DFT results

Q: What does SevenNet-0 (machine-learned potential) give for MgZn2O3 (No. 156)?
A: The average volume per atom is 12.4 Å3/atom.

Q: What does DFT (LDA) give for epsilon-FeSi (at a pressure of 4 GPa)?
A: The average volume per atom is 10.3 Å3/atom.

Experimentally, RbZn4As3 (P4/mmm) has a volume of 22.52 Å³/atom (200 K, diffraction).
Task: estimate the r2SCAN+rVV10 result for RbZn4As3 (No. 187).
Answer: average volume per atom 22.4 Å3/atom

Q: What does r2SCAN+D4 give for GeSb3Te5I (R3m)?
A: The average volume per atom is 33.0 Å3/atom.